| Compound | Symmetry | Case | observed | Method | Result |
|---|---|---|---|---|---|
| B2 Ir1 Ti2 | P4/mbm | - | - | r2SCAN | mean atomic volume 11.1 Å³/atom |
| CuScS2 | P3m1 | - | volume 18.40 Å³/atom (diffraction) | r2SCAN | mean atomic volume 18.1 Å³/atom |
| Hf/InP(001) | - | - | - | r2SCAN | interfacial energy γ -1.25 J/m2 |
| Ba2 O6 Sn1 Ti1 | Fm3̄m | - | - | r2SCAN | ρ 6.635 g/cm³; mean distance to the closest neighbouring atom 2.173 Å; unit-cell edge length a 8.132 Å; avg. NN distance at the Ba site (12 neighbors) 2.876 Å |
| Al2 Ga1 Ir2 Ni1 Zr3(011) | Amm2 | terminated by half a plane of Ga over ZrNiAl | - | r2SCAN | WF 4.27 eV |
| C₂H₆N₃O₄PS | Cc | - | - | r2SCAN+rVV10 | energy offset between the first and second valence bands 0.00 eV |
| Gd1 Ni3(101̄1) | R3̄m | - | - | r2SCAN | WF 3.06 eV |
| Ga1 Sc3 Zn2 | P3̄m1 | -1.6% biaxial strain in the (0001) plane | - | r2SCAN | lowest Γ-point phonon frequency excluding acoustic modes (imaginary reported as negative) 102.3 cm^-1 |
| HgAl2Br8 | C2/m | - | - | r2SCAN+rVV10 | electron DOS mass mde 1.0 m_e; conduction-band effective DOS at 300 K 2.6e+19 cm^-3; energy separation to the next conduction band 2.34 eV; hole effective mass mh* 3.1 m_e; valence band DOS mass 3.0 m_e; Nv at 300 K 1.3e+20 cm^-3 |
| Ti1 V5 | P3̄m1 | - | - | PET-MAD-S 1.6 (machine-learned potential) | mean atomic volume 14.0 Å³/atom |
| delta-Pd₂Al₃ | P3̄m1 | - | - | HSE06 | lowest Γ-point phonon frequency excluding acoustic modes (imaginary reported as negative) 148.4 cm^-1 |
| Bi6 Ga1 O12 | R3̄ | - | - | r2SCAN | mean atomic volume 14.5 Å³/atom |
| La3Ag2Sn4 | C2/m | - | - | r2SCAN | shortest Ag–Sn distance 2.77 Å; shortest La–Ag distance 3.27 Å; shortest La–Sn distance 3.30 Å |
| Ba2MgPd4Sn3 | P-4m2 | 119Sn Mössbauer spectrum | - | r2SCAN | mean isomer shift δ with respect to CaSnO₃ or SnO₂ 1.88 mm/s |
| Fe1 Mo1 V2 | Fm3̄m | - | - | HSEsol | mean atomic volume 12.4 Å³/atom |
| O14 P5 Y1 | C2/c | at 300 K | - | r2SCAN | heat-carrier mean free path (median) 28 nm; κ-weighted median phonon speed 3.3 km s⁻¹; median relaxation time of heat-carrying phonons 7.0 ps |
| Be2 C1 N1 Sc1 | P3m1 | - | - | r2SCAN | mean atomic volume 8.7 Å³/atom |
| BaMn(SeO4)2 | R-3 | - | - | r2SCAN+U | percent change in lattice parameter a per 1% change in volume 0.21; percentage lattice strain Δc/c at 1% volume dilatation 0.58 |
| As2 Mg2 Y1 | - | (112̄0)-cut slab, about 11 Å thick (on the ordered crystal's own axes), with In for the outermost Mg | - | BLYP | average DOS within approximately ±0.2 eV of the Fermi level 0.320 states/eV per atom |
| Mo2 Re1 S8 V1 | Cm | antimony replacing sulfur (site 6 of 8), 1 in 16 | - | HISS | average DOS within approximately ±0.4 eV of the Fermi level 0.157 states/eV per atom |
| TiNiGa | P63/mmc | - | - | r2SCAN | magnetic moment 0.00 Bohr magnetons per atom |
| garnet-type Na₃Ga₃Te₂O₁₂ | - | - | - | r2SCAN | mean net atomic charge of Na from Bader analysis 0.89 e; mean net atomic charge of Ga from Bader analysis 1.97 e; mean net atomic charge of Te from Bader analysis 3.52 e; mean net atomic charge of O from Bader analysis -1.30 e |
| Cr2 Ga6 Zr3(100) | Pmmn | - | - | PBEsol | WF 4.28 eV |
| Cl5 Fr4 Tl1 | I4 | - | - | r2SCAN+rVV10 | effective mass of conduction electrons within the a–b plane 8.9 m_e; c-axis electron effective mass 0.36 m_e |